| Crystal | Symmetry | System | Theory | Result | lab value |
|---|---|---|---|---|---|
| La6Pt3Cd2As7 | R3m, no. 160 | non-spin-polarized | DFT-r2SCAN | D_calc 8.06 g cm⁻³; cohesive energy 4.86 eV per atom; Fermi-level density of states 0.24 per eV per atom | - |
| Ti2CS MAX phase | - | - | PET-OMat-S (machine-learned potential) | formation energy from the elements -1.28 eV per atom | - |
| BaAuSb | P-6m2 | - | the learned potential PET-MAD, at its own relaxed structure and not DFT's | volume after relaxation with a machine learning potential 31.55 Å³ per atom; MLIP formation energy (MLIP-relaxed structures) -1.056 eV per atom; MLIP energy above competing phases (MLIP-relaxed structures) 22 meV/atom | BaAuSb (P63/mmc): volume = 30.23 Å³/atom (diffraction) |
| hcp Rb | P63/mmc | - | PW91 | calculated energy gap 0.00 eV | Rb (phase not stated): band gap = 0 eV (a metal, no gap) |
| rubidium fluoride (RbF) | Fm-3m, no. 225 | constrained to the CsF lattice | DFT-PBEsol | Poisson's ratio (Voigt–Reuss–Hill average) 0.177; speed of sound (longitudinal, polycrystalline) 2.557 km/s; polycrystalline shear wave velocity 1.602 km/s; θ_D^el 176.4 K | unstrained RbF (NaCl structure, Fm-3m): Debye temperature = 216 K (298 K, from Debye-Waller factors, X-ray/neutron diffraction or Mossbauer); unstrained RbF (rock salt, Fm-3m): Poisson's ratio = 0.299 (295 K, Hill average of single-crystal constants, ultrasonic pulse), longitudinal speed of sound = 3.42 km/s (polycrystal), transverse speed of sound = 1.82 km/s (polycrystal) |
| KAuTe | Pmma, no. 51 | - | DFT-r2SCAN | cell volume per atom 36.5 Å³ per atom | KAuTe (P63/mmc): volume = 30.36 Å³/atom (diffraction) |
| CuTiSe2 | P3m1, no. 156 | - | DFT-r2SCAN | calculated energy gap 0.00 eV | - |
| GdPt5 | F-43m | - | DFT-PBE | bulk modulus B_0 184 GPa | - |
| LaGa2Sn2 | P4/nmm, no. 129 | - | DFT-PBE | net spin moment 0.00 Bohr magnetons per atom | - |
| rutile nickel fluoride | P42/mnm, no. 136 | - | harmonic phonons (r2SCAN+U, with PBE+U's Born charges) | lowest optical phonon frequency at Γ from r2SCAN+U (negative if imaginary) 63 cm-1; highest zone-centre mode frequency from r²SCAN+U, neglecting LO–TO splitting 536 cm-1; lowest vibrational frequency among modes that double the unit cell (r2SCAN with Hubbard U, negative for an unstable mode) 93 cm-1; frequency of the most unstable phonon mode from r²SCAN+U (negative, or 0 if all modes are stable) 0 cm-1; phonon ω_max (r2SCAN+U) 553 cm-1; average vibrational frequency from r2SCAN with a Hubbard U correction 292 cm-1 | - |
| Bi2Te2S | R-3m | sheet, 1 layer | DFT (LDA) | energy of cleavage 0.27 J/m2 | - |
| TaRuP | Pnma, no. 62 | - | DFT-r2SCAN | formation energy from the elements -0.85 eV per atom | - |